Simulation summary

Crystal; Space group; Method; Volume [Å³ per atom]; lab value
Zr6SnSb2; P-62m, No. 189; r²SCAN; 22.9; -
TaCo; P21/m; MACE-MPA-0 (machine-learned potential); 14.2; -
Sr2PdAg3; Pmm2, No. 25; r²SCAN; 25.8; -
TlSiS3; P-31m, No. 162; r²SCAN+D3(BJ); 22.7; -
V4AlC3 MAX phase; P63/mmc, No. 194; r²SCAN; 10.4; -
Rb5GeP3; Pnma; r²SCAN+rVV10; 32.3; volume 33.04 Å³/atom (diffraction)
Hf3Si4C7; R3m, No. 160; PBEsol; 12.5; -
Ga4SiTe4; I-4; HSEsol; 28.0; -